Computed values

- Ba2Ag6ZnGa [No. 166]: r²SCAN E_form -0.19 eV per atom
- Ca4Ni3C5 [C2/m], holes: r2SCAN with spin–orbit coupling (remark: The undoped crystal's own electrons and holes change the coefficient by 10 μV/K or more up to 10²¹ per cm³ at 300 K, up to 10²¹ at 600 K and up to 10²¹ at 900 K, and the second set's often at heavier doping and lower temperature too. Those values, of which some even have their sign reversed, hang on the overlap, and on giving electrons and holes the same relaxation time. r2SCAN can close a real gap. HSE06 gives these bands no gap) absolute Seebeck coefficient S(T = 600 K) at doping level N = 1e+18 cm⁻³ -12 uV/K, absolute Seebeck coefficient S(T = 600 K) at doping level N = 1e+19 cm⁻³ -12 uV/K, absolute Seebeck coefficient S(T = 600 K) at doping level N = 1e+20 cm⁻³ -12 uV/K, absolute Seebeck coefficient S(T = 600 K) at doping level N = 1e+21 cm⁻³ -14 uV/K
- Y6Te2S [C2/m]: r2SCAN+rVV10 stiffness coefficient c11 86.6 GPa, stiffness coefficient c12 46.3 GPa, stiffness coefficient c13 41.9 GPa, stiffness coefficient c22 116 GPa, stiffness coefficient c23 45.9 GPa, stiffness coefficient c33 116 GPa
- MgInF3 [No. 12]: r2SCAN+rVV10 stiffness coefficient c46 3.9 GPa
- ScSiTe3 [P-31m]: HSE06+D3(BJ) lowest zone-center optical phonon frequency (negative if imaginary) 60.17 cm^-1
- ScPd5Se [No. 123]: r²SCAN L* 79, a* value 4, b* (CIELAB color) 4, CIELAB chroma C* 5
- aluminum phosphide/Al0.375Ga0.625As0.1875P0.8125 heterostructure, strained to In0.0625Ga0.9375P (001): HSE06 with spin–orbit coupling CBO (Al0.375Ga0.625As0.1875P0.8125 relative to AlP) 0.382 eV, VBO (AlP relative to Al0.375Ga0.625As0.1875P0.8125) -0.532 eV, calculated band gap of AlP 2.25 eV, calculated band gap of Al0.375Ga0.625As0.1875P0.8125 2.10 eV
- cubic HoTl(100)/cubic magnesium oxide (100): r2SCAN+rVV10 (remark: this method failed a lab check: work of separation) interface separation energy 0.966 J m-2
- Y3CuAl3Sn2 [No. 189]: r²SCAN atomic volume 21.8 Å³ per atom
- B0.75Al0.25N [No. 194], disordered solid solution: r2SCAN+rVV10 (remark: The cell didn't keep the structure that is given, since its atoms moved up to 1.1 Å from their sites, so its values are those of a distorted form) E_form -1.24 eV per atom
- TlMn(BO3)2 [No. 2]: r2SCAN with spin–orbit coupling orbital magnetic moment of manganese with spins along [−0.58 1 −0.50] -0.025 μ_B
- SrZnPt2Sn [No. 119]: GGA-PBEsol resistivity ρ at 300 K 14.5 μΩ-cm
- In2Al3As3Bi2 [No. 160], on the lattice of In2Al3As3Sb2: r²SCAN lowest zone-center optical phonon frequency (negative if imaginary) 17.46 cm^-1
- RaDyAgS3 [No. 12]: r2SCAN+rVV10 effective mass of holes in the b direction 0.40 mₑ, m_h* along c 0.77 mₑ, m_h* normal to the bc plane 16 mₑ
- CoTa2Se5 [No. 63]: r2SCAN+rVV10 calculated energy band gap 0.00 eV
- ordered CdSe0.8S0.2 [No. 156], Se vacancy defect (v(Se)), site 1b at 1/3 2/3 0.82, in the growth that favours it most: r2SCAN+rVV10 with HSE06 band edges (remark: further charges may be stable) formation energy in the +2 charge state with the Fermi level at the valence band maximum -0.30 eV, formation energy in the +1 charge state with the Fermi level at the valence band maximum 0.90 eV, formation energy in the 0 charge state with the Fermi level at the valence band maximum 1.16 eV
- SrZr3N4 [P63/mmc]: r²SCAN d_NN(Zr–N) 2.23 Å, d_NN(Sr–N) 2.61 Å
- Ba2MgIn2Sb4 [No. 12]: r2SCAN+rVV10 Ba-site V_zz -2.10 ×10²¹ V/m², EFG asymmetry (Ba) 0.93, unsigned quadrupole coupling constant (QCC) of Ba 12.0 MHz, highest Ba NQR frequency 6.81 MHz, Mg-site V_zz 0.55 ×10²¹ V/m², EFG asymmetry (Mg) 0.62
- Ba2CuSi2O7 [No. 113], Sb substitutional on Si (Sb(Si)), 1 in 8: HSE substitution energy E_sub 6.93 eV
- hexagonal tungsten mononitride (0001)/monoclinic gadolinium niobate (110): r2SCAN+rVV10 (remark: this method failed a lab check: work of separation) interface separation energy 1.65 J m-2
- C13H8ClF2NO [No. 2]: r2SCAN+rVV10 average Bader volume of C 9.8 Å^3, average Bader volume of H 5.6 Å^3, average Bader volume of O 16.5 Å^3, average Bader volume of N 13.6 Å^3, average Bader volume of Cl 28.9 Å^3, average Bader volume of F 16.2 Å^3
- C6H15BaO13P3 [P-1]: r2SCAN+rVV10 stiffness coefficient c11 39.4 GPa, stiffness coefficient c12 24.3 GPa, stiffness coefficient c13 18.8 GPa, stiffness coefficient c22 61.9 GPa, stiffness coefficient c23 25.5 GPa, stiffness coefficient c33 37.9 GPa
- BaAu2SiS4 [No. 23], at 600 K: r2SCAN+rVV10 lattice thermal conductivity κ_L 0.79 W m-1 K-1, monoisotopic lattice thermal conductivity 0.80 W m-1 K-1, lattice thermal conductivity including grain-boundary scattering (100 nm grains) 0.69 W m-1 K-1, phonon thermal diffusivity 0.48 mm²/s, C_V/V 1.67 MJ/(m³ K), heat-capacity-weighted mean anharmonic linewidth relative to frequency (%) 6.7
- orthorhombic germanium monosulfide (100) with a cubic palladium(111) overlayer: r2SCAN+rVV10 with HSE06 band edges (remark: this method failed a lab check: a barrier's change between two metals on one substrate) electron barrier height 0.83 eV, hole barrier height 0.85 eV
- C24H24CuN6O8S2 [No. 2]: r2SCAN+rVV10 E_form -0.24 eV per atom
- rhombohedral AgBiSe2: r²SCAN per-atom electron population of the occupied Ag(4d) states 9.9, barycentre of the filled part of the Ag 4d band referenced to the valence band edge E_v -3.63 eV, per-atom electron population of the occupied Bi(6s) states 2.0, barycentre of the filled part of the Bi 6s band referenced to the valence band edge E_v -10.70 eV, per-atom electron population of the occupied Bi(6p) states 2.3, per-atom electron population of the occupied Se(4p) states 4.7
- Co2GeF8 [No. 2]: r2SCAN+U per-atom electron population of the occupied Co(3d) states 7.1, barycentre of the filled part of the Co 3d band referenced to the valence band edge E_v -2.13 eV, per-atom electron population of the occupied Ge(4s) states 0.5, barycentre of the filled part of the Ge 4s band referenced to the valence band edge E_v -9.12 eV, per-atom electron population of the occupied Ge(4p) states 0.7, barycentre of the filled part of the Ge 4p band referenced to the valence band edge E_v -6.24 eV
- K2SrCdSb2 [No. 26]: r2SCAN+rVV10 energy above hull (E_hull) 0.0 meV atom⁻¹, cohesive energy per atom 2.57 eV per atom, volumetric mass density 4.36 g/cc, formation enthalpy with spin-orbit coupling -0.785 eV per atom
- ordered Cd0.5Zn0.5Se [No. 160], +2% biaxial strain in the (0001) plane: HSE calculated energy band gap 1.68 eV; vs expt.: unstrained Cd0.5Zn0.5Se (alloy, F-43m): band gap = 2.1 eV (experimental value quoted from Adachi's 2009 compilation)
- KBN2H6 [P21]: r2SCAN+rVV10 compression modulus 18 GPa
- C5H6O6U [No. 14]: r2SCAN+rVV10 energy above hull (E_hull) 128 meV atom⁻¹, cohesive energy per atom 5.35 eV per atom, volumetric mass density 3.53 g/cc, formation enthalpy with spin-orbit coupling -1.152 eV per atom
- amorphous Zr72Zn28 oxide: r2SCAN+rVV10 (remark: a learned potential made the glass) average Z*(O) -2.49 e, average Z*(Zn) 2.23 e, average Z*(Zr) 5.08 e